crystal	symmetry	case	theory	theoretical band-gap energy [eV]	experiment
Ca3 La1 Sb3	#198	-	DFT-HSE06	1.2	-
ordered CuTlSi₀.₅Ge₀.₅Se₄	#5	-	B3PW91	1.5	-
Bi1 I1 Te1	#156	-	HSEsol	1.6	band gap 0.38 eV (trigonal layered ambient-pressure phase)
ordered SbSiAs₄Te₁.₅Se₁.₅	#1	-	r2SCAN+rVV10	0.9	-
F6 Hg3 Se2 U1	#12	-	DFT-HSE06	0.7	-
Fr1 Lu1 S2	#166	(112̄0) facet, d_slab = 6.0 Å	DFT-PBEsol	1.7	-
Fe2CuAl	F-43m	-	DFT-HSE06	0.0	-
Mg1 Pd1 Pt4 Sb1	#123	-	HSE12+SOC	0.0	-
Li2 S3 Ti1	#12	-	rev-vdW-DF2	0.6	-
ordered Mg₀.₅Zn₀.₅Zr₂	#123	(110) facet, d_slab = 8.9 Å	DFT-r2SCAN	0.0	-
Br4 Cl3 Se1 Ti3	#143	-	DFT-HSE06	2.2	-
Ca2 O7 Sb2	#74	-	DFT-r2SCAN	2.7	band gap 4.02 eV